Task: estimate the DFT-r2SCAN result for MgPd6BBi (P4/nmm).
Answer: E_hull (compound itself excluded from the hull) 27 meV atom⁻¹ and D(EF) 0.57 per eV per atom

Q: What does DFT-PBEsol give for TiTa2 (Cmcm)?
A: The V/N is 17.2 Å3/atom.

Task: estimate the DFT-r2SCAN result for GaN: GaN with 1 O and 3 H added, and 1 Ga and 1 N removed, in charge state +1, structure fb8a50.
Answer: energy referenced to the starting point -0.84 eV

Task: estimate the GFN1-xTB (tight binding) result for corundum-type Ti2O3 (R-3c) (-0.5% uniaxial strain along [11-20]).
Answer: V/N 9.5 Å3/atom
Measurements on unstrained Ti2O3 (R-3c) find a volume of 10.44 Å³/atom (diffraction).

Task: estimate the rev-vdW-DF2 result for RbH2PO4 (P1).
Answer: net magnetization 0.00 Bohr magnetons per atom

Q: What does DFT-r2SCAN give for YBi (P6_3/mmc)?
A: The heat of formation is -1.10 eV/atom.
When YBi (NaCl type, Fm-3m) is measured, the formation enthalpy is -44 kcal/mol.

Task: estimate the DFT-r2SCAN result for Sr2CuH6 (Fm-3m).
Answer: V/N 11.4 Å3/atom

Q: What does DFT-r2SCAN give for ZB InP (-1% biaxial strain in the (111) plane)?
A: The conduction-band effective mass is 0.08 m0.
In the lab, unstrained InP (zincblende, F-43m) shows an electron mass of 0.077 m_e (300 K).